First-principles data

r2SCAN+U run on Ce4NbO10 (R-3m) finished: E above hull = 75 meV per atom, density of states at the Fermi level = 0.39 per eV per atom, band value of the electronic specific heat coefficient = 13.7 mJ/(mol K²), ρ = 6.98 g/cc
DFT-r2SCAN run on Sr8Cu3In4N5 (#71) finished: E above hull = 0.0 meV per atom, cohesive energy Ec = 3.61 eV per atom, density of states at the Fermi level = 0.15 per eV per atom, band value of the electronic specific heat coefficient = 7.0 mJ/(mol K²), ρ = 5.26 g/cc [experiment: density 5.26 g/cm³ (orthorhombic, single crystal, calculated from X-ray cell)]
DFT-r2SCAN run on Sc3Ir2In3 (#189) finished: E above hull = 12 meV per atom, cohesive energy Ec = 4.95 eV per atom, density of states at the Fermi level = 0.59 per eV per atom, band value of the electronic specific heat coefficient = 11.20 mJ/(mol K²), ρ = 9.09 g/cc, ΔEf with SOC = -0.749 eV per atom
PBEsol+DMFT run on Ca2PtNiGe2 (#115) finished: Sommerfeld coefficient = 11.316 mJ/(mol K²)
DFT-r2SCAN run on Sr2Rh3ZnGa4 (#115) finished: E above hull = 82 meV per atom, cohesive energy Ec = 3.88 eV per atom, density of states at the Fermi level = 0.51 per eV per atom, band value of the electronic specific heat coefficient = 11.9 mJ/(mol K²), ρ = 7.14 g/cc
DFT-PBEsol run on α-PbF2 finished: min. optical phonon freq. at Γ (imag. as negative) = 22.79 cm^-1, isotropically averaged linear thermal expansion coefficient (TEC) at room temperature = 20.60 ×10⁻⁶ K⁻¹, thermodynamic Grüneisen parameter γth at room temperature = 1.277, constant-pressure heat capacity at room temperature = 72.15 J/(mol K), S(298.15 K) = 111.03 J/(mol K) [experiment: heat capacity 72.3 J/(mol K) (orthorhombic), standard entropy 110.5 J/(mol K) (orthorhombic); PbF2 (Fm-3m): linear thermal expansion coefficient 28.5 10⁻⁶/K (300 K); PbF2 (fluorite, Fm-3m): Grüneisen parameter 0.8 (low-temperature limit)]
r2SCAN+U+rVV10 run on Sr4Mn3O8Cl2 (#139) finished: CV at 50 K = 58 J/(mol K), CV at 100 K = 168 J/(mol K), CV at 200 K = 296 J/(mol K), CV at 298 K = 352 J/(mol K), CV at 600 K = 403 J/(mol K), CV at 1000 K = 416 J/(mol K)
DFT-r2SCAN run on CuAuSi (#216) finished: E above hull = 73 meV per atom, cohesive energy Ec = 3.96 eV per atom, density of states at the Fermi level = 0.35 per eV per atom, band value of the electronic specific heat coefficient = 2.49 mJ/(mol K²), ρ = 10.11 g/cc, ΔEf with SOC = 0.010 eV per atom
r2SCAN, harmonic run on Al2O3 (P4/m) finished: ω_upper/ω_lower of the lowest phonon gap (r2SCAN, 1 if none) = 1, zero-point energy (ZPE) calculated with r2SCAN = 90.9 meV per atom, lattice vibrational entropy (r2SCAN, T = 298 K) = 61.0 J/(mol K) [experiment: Al2O3 (phase not stated): standard entropy 50.9 J/(mol K) (298 K)]
r2SCAN+U run on Ba4Mn3O10 (#64) finished: entropy of lattice vibrations at 50 K = 32 J/(mol K), entropy of lattice vibrations at 100 K = 109 J/(mol K), entropy of lattice vibrations at 200 K = 257 J/(mol K), entropy of lattice vibrations at 298 K = 381 J/(mol K), entropy of lattice vibrations at 600 K = 641 J/(mol K), entropy of lattice vibrations at 1000 K = 850 J/(mol K)
PBEsol+DMFT run on Y2NiAg (Amm2), on the lattice of Y2PtAg finished: Sommerfeld coefficient = 6.496 mJ/(mol K²)
DFT-r2SCAN run on HfTiPd6 (P4/mmm) finished: E above hull = 12 meV per atom, cohesive energy Ec = 5.21 eV per atom, density of states at the Fermi level = 0.19 per eV per atom, band value of the electronic specific heat coefficient = 3.52 mJ/(mol K²), ρ = 11.76 g/cc, ΔEf with SOC = -0.756 eV per atom